wolframite-type MnWO4: theory against experiment

Formation energy: calculated: DFT (PBE) -1.961 eV/atom; optB86b-vdW -2.125 eV/atom; revTPSS -1.941 eV/atom; RPBE -1.857 eV/atom; BLYP -2.123 eV/atom; BEEF-vdW, with its ensemble's spread -2.044 eV/atom; DFT (LDA) -2.174 eV/atom; LAK -2.421 eV/atom; DFT (PBEsol) -1.982 eV/atom; DFT (r2SCAN) -2.302 eV/atom; hybrid DFT (HSE06) -2.163 eV/atom; vdW-DF2 -2.328 eV/atom; SCAN -2.265 eV/atom; PBE0 -2.175 eV/atom | experiment: -1305 kJ/mol, or -2.254 eV/atom (formation enthalpy, monoclinic, 298 K); -1305.4 kJ/mol, or -2.2549 eV/atom (formation enthalpy, 298 K); -312 kcal/mol, or -2.255 eV/atom (formation enthalpy, huebnerite, 298 K); -312.5 kcal/mol, or -2.259 eV/atom (formation enthalpy, 298 K, combustion calorimetry)
Bulk modulus: calculated: DFT (PBE) 119 GPa; PBE0 135 GPa; DFT (LDA) 149 GPa; BLYP 109 GPa; vdW-DF2, under hydrostatic pressure 112 GPa; r2SCAN+U 139 GPa; DFT (PBEsol) 135 GPa; vdW-DF-cx, under hydrostatic pressure 130 GPa; rev-vdW-DF2, under hydrostatic pressure 130 GPa; DFT (r2SCAN) 139 GPa; RPBE 96.5 GPa; r2SCAN, under hydrostatic pressure 137 GPa; AM05 128 GPa; vdW-DF3-opt2 134 GPa | experiment: 131 GPa (single crystal, high-pressure single-crystal diffraction of Macavei and Schulz)
Heat capacity at 300 K: calculated: PBEsol, quasi-harmonic to first order, at constant pressure, with the electrons' part, if any 115.2 J/(K mol MnWO4); a learned potential, quasi-harmonic to first order, at constant pressure, on a structure that the potential relaxed and DFT didn't 112.8 J/(K mol MnWO4); r2SCAN+U 113.4 J/(K mol MnWO4) | experiment: 29.7 cal/(mol K) (heat capacity, 298 K); 30.45 cal/(mol K) (heat capacity, 298 K); 124.08 J/(mol K) (heat capacity, 298 K); 124.3 J/(mol K) (heat capacity, hübnerite, 298.15 K)